Computed values

rhombohedral NbWS4 in R3m | v2-sregTM | density of states within about 0.2 eV of the Fermi level: 0.447 states/eV per atom
tetragonal W3IrPt2 in P4/mmm, at the lattice parameters of Nb3IrPt2 | DFT-PBEsol (remark: doubtful: the average over energy may be far from the value at the Fermi level itself, and can even change the other way) | density of states within about 0.2 eV of the Fermi level: 0.754 states/eV per atom
monoclinic NiTaNb2W4 in C2/m, ε_biax = -3% in the (001) plane | DFT-PBEsol | density of states within about 0.2 eV of the Fermi level: 0.754 states/eV per atom | energy relative to the unstrained cell: 37.67 meV/atom | mean in-plane stress, positive in tension: -13.20 GPa
TaMoCN in Imm2 | rMS-RPBEl | density of states within about 0.2 eV of the Fermi level: 0.053 states/eV per atom
tetragonal Sc4In2C in I4/mmm | DFT (LDA) | density of states within about 0.2 eV of the Fermi level: 0.733 states/eV per atom
tetragonal MgPt5P in P4/mmm | optB88-vdW | density of states within about 0.2 eV of the Fermi level: 0.446 states/eV per atom
(101)-oriented tetragonal Ti5WRu4 surface in P4/mmm, 9.0-Å-thick slab | DFT-r2SCAN | density of states within about 0.2 eV of the Fermi level: 0.575 states/eV per atom
orthorhombic molybdenum diarsenide in Cmc21, ε_biax = -1% in the (001) plane | r2SCAN-L | density of states within about 0.2 eV of the Fermi level: 0.194 states/eV per atom | energy relative to the unstrained cell: 3.182 meV/atom | mean in-plane stress, positive in tension: -2.914 GPa
FeGe2 in C2/m | DFT (LDA) | density of states within about 0.2 eV of the Fermi level: 0.434 states/eV per atom | spin polarisation near the Fermi level: 23.74 % | largest spin moment on one atom: 0.491 μB [experimental value: FeGe2 (I4/mcm): ordered moment = 1.2 μB (for Fe)]
monoclinic La5Si4 in C2/m | DFT-PBEsol | density of states within about 0.2 eV of the Fermi level: 0.875 states/eV per atom
(100)-oriented tetragonal Zr2AgAl2 surface in P4/mbm, 16.6-Å-thick slab | HISS | density of states within about 0.2 eV of the Fermi level: 0.342 states/eV per atom
CrRh2 in P63/mmc, -1% biaxial strain in the (11-20) plane | DFT-HSE06 | density of states within about 0.2 eV of the Fermi level: 0.537 states/eV per atom | energy relative to the unstrained cell: 4.869 meV/atom | mean in-plane stress, positive in tension: -6.124 GPa
RuIr3 in P4/mmm, (110) surface, 7.6 Å film | HISS | density of states within about 0.2 eV of the Fermi level: 0.880 states/eV per atom
(110)-oriented monoclinic TiNb2C2 surface in C2/c, 13.3-Å-thick slab | DFT-PBEsol | density of states within about 0.2 eV of the Fermi level: 0.538 states/eV per atom
HfTi3C3Si in R3m, +1% uniaxial strain along [0001] | AM05 | density of states within about 0.2 eV of the Fermi level: 0.312 states/eV per atom
tetragonal Ag3In2Sn2 in I4mm, (001) biaxial strain, ε∥ = +2%, ε⊥ = 0 | SCAN | density of states within about 0.2 eV of the Fermi level: 0.308 states/eV per atom